## D022 tantalum trialuminide, -3.6% (110) biaxial strain, out-of-plane dimension fixed
GGA-PBEsol results
lowest optical phonon frequency at Γ (imaginary shown as negative): 182.7 1/cm

## β-tin (I4$_1$/amd, #141), at p = 3 GPa
LDA results
lowest optical phonon frequency at Γ (imaginary shown as negative): 47.80 1/cm

## InZnSb (P4/nmm)
GGA-PBEsol results
lowest optical phonon frequency at Γ (imaginary shown as negative): 41.27 1/cm

## hcp hafnium (P6$_3$/mmc, #194)
revPBE results
lowest optical phonon frequency at Γ (imaginary shown as negative): 80.58 1/cm

## WTiO$_4$ (tungsten titanium oxide) (I$\bar{4}$m2, #119), +1% equibiaxial strain in (001)
GGA-PBE results
lowest optical phonon frequency at Γ (imaginary shown as negative): 94.99 1/cm

## ordered Mg$_{0.5}$Hg$_{0.5}$S (P$\bar{4}$m2, #115), +2% equibiaxial strain in (001)
GGA-PBEsol results
lowest optical phonon frequency at Γ (imaginary shown as negative): 56.14 1/cm
average κ$_L$ at 300 K: 2.942 W/(m K)
κ$_L$ (⊥ c, 300 K): 3.500 W/(m K)
c-axis κ$_{lat}$ at 300 K: 1.826 W/(m K)
κ$_l$,avg (300 K, no isotope scattering): 2.980 W/(m K)

## Ta-Mo-W compound TaMoW$_2$ (P4/mmm, #123)
r²SCAN results
lowest optical phonon frequency at Γ (imaginary shown as negative): 150.1 1/cm

## dhcp aluminum (P6$_3$/mmc, #194), at p = 1.5 GPa
GGA-PBEsol results
lowest optical phonon frequency at Γ (imaginary shown as negative): 86.48 1/cm

## sodium bromide (NaBr) (Cmcm, #63)
GGA-PBEsol results
lowest optical phonon frequency at Γ (imaginary shown as negative): 31.13 1/cm

## CaZnSe$_2$ (calcium zinc selenide) (P3m1, #156)
GGA-PBE results
lowest optical phonon frequency at Γ (imaginary shown as negative): 42.26 1/cm
average ε$_∞$: 5.709
n$_∞$ (orientational average): 2.389

## half-Heusler titanium cobalt antimonide (F$\bar{4}$3m, #216)
PET-OMAD-S (machine-learned potential) results
lowest optical phonon frequency at Γ (imaginary shown as negative): 231.7 1/cm
average κ$_L$ at 300 K: 18.41 W/(m K)
κ$_l$,avg (300 K, no isotope scattering): 18.76 W/(m K)
observed: thermal conductivity = 19 W/(m K) (polycrystal, 295 K)

## zinc-blende aluminum phosphide, -0.8% equibiaxial strain in (110)
PET-OMAD-S (machine-learned potential) results
lowest optical phonon frequency at Γ (imaginary shown as negative): 435.8 1/cm
average κ$_L$ at 300 K: 86.19 W/(m K)
κ$_l$,avg (300 K, no isotope scattering): 86.19 W/(m K)
observed: unstrained AlP (zincblende, F-43m): thermal conductivity = 90 W/(m K) (298 K)

## hexagonal tungsten carbide, +2.25% equibiaxial strain in (10$\bar{1}$0)
CHGNet 0.3.0 (machine-learned potential) results
lowest optical phonon frequency at Γ (imaginary shown as negative): 351.9 1/cm

## cotunnite-type barium bromide
GGA-PBEsol results
lowest optical phonon frequency at Γ (imaginary shown as negative): 28.09 1/cm
average ε$_∞$: 3.853
n$_∞$ (orientational average): 1.963
observed: refractive index = 1.793 (at 589 nm)

## titanium nickel tin (TiNiSn) (F$\bar{4}$3m, #216), constrained to the HfNiSn lattice
GGA-PBE results
lowest optical phonon frequency at Γ (imaginary shown as negative): 189.2 1/cm

## La-Au-Ga compound LaAuGa (P6$_3$/mmc, #194)
GGA-PBEsol results
lowest optical phonon frequency at Γ (imaginary shown as negative): 56.89 1/cm

## VTi$_2$CN$_2$ (I4mm, #107)
GGA-PBEsol results
lowest optical phonon frequency at Γ (imaginary shown as negative): 213.2 1/cm

## B$_3$N$_2$P (I$\bar{4}$m2, #119)
PET-OMAD-S (machine-learned potential) results
lowest optical phonon frequency at Γ (imaginary shown as negative): 358.1 1/cm
average κ$_L$ at 300 K: 199.4 W/(m K)
κ$_L$ (⊥ c, 300 K): 228.7 W/(m K)
κ$_l$,avg (300 K, no isotope scattering): 224.4 W/(m K)

## Zr-Nb compound ZrNb$_7$ (P2/m, #10)
SevenNet-0 (machine-learned potential) results
lowest optical phonon frequency at Γ (imaginary shown as negative): 54.63 1/cm

## AlB2-type niobium diboride, -1% strain applied along the [0001] axis
MACE-MPA-0 (machine-learned potential) results
lowest optical phonon frequency at Γ (imaginary shown as negative): 360.1 1/cm

## cubic lanthanum dihydride
PET-OMAD-S (machine-learned potential) results
lowest optical phonon frequency at Γ (imaginary shown as negative): 606.4 1/cm

## Ti-Mo compound TiMo$_3$ (P4/mmm, #123)
GGA-PBEsol results
lowest optical phonon frequency at Γ (imaginary shown as negative): 152.3 1/cm
e-ph resistivity at 300 K (I ∥ ab): 6.361 uOhm cm
phonon-limited electrical resistivity ρ$_c$ at 300 K: 7.492 uOhm cm
mean free path of electrons at 300 K: 11.03 nm

## AuBr (P42/ncm), +2.4% biaxial strain in the (001) plane, other dimensions held
PBE+D3(BJ) results
lowest optical phonon frequency at Γ (imaginary shown as negative): 19.17 1/cm
average ε$_∞$: 5.681
n$_∞$ (orientational average): 2.384

## BiCu$_2$LaBa$_2$O$_7$ (Pmm2, #25)
MACE-MPA-0 (machine-learned potential) results
lowest optical phonon frequency at Γ (imaginary shown as negative): 40.86 1/cm

## Sr-Cd-Ga compound SrCd$_2$Ga$_2$ (I4/mmm, #139)
GGA-PBEsol results
lowest optical phonon frequency at Γ (imaginary shown as negative): 65.77 1/cm

## Fe-Co-Ni compound FeCoNi (P3m1, #156)
EAM (force field) results
lowest optical phonon frequency at Γ (imaginary shown as negative): 101.7 1/cm

## PdAgSnSb (palladium silver tin antimonide) (P3m1, #156)
r²SCAN results
lowest optical phonon frequency at Γ (imaginary shown as negative): 71.70 1/cm

## CsCl (P63/mmc)
GGA-PBEsol results
lowest optical phonon frequency at Γ (imaginary shown as negative): 27.79 1/cm

## B$_2$NP (Cm, #8)
PBE+D3 results
lowest optical phonon frequency at Γ (imaginary shown as negative): 281.1 1/cm

## CaAuSb (F-43m)
LDA results
lowest optical phonon frequency at Γ (imaginary shown as negative): 112.3 1/cm

## ordered K$_{0.5}$Na$_{0.5}$I (R$\bar{3}$m, #166), -3% equibiaxial strain in (0001)
PET-MAD-S 1.6 (machine-learned potential) results
lowest optical phonon frequency at Γ (imaginary shown as negative): 55.62 1/cm

## rock-salt niobium carbide, -1.2% strain applied along the [110] axis
r²SCAN results
lowest optical phonon frequency at Γ (imaginary shown as negative): 508.3 1/cm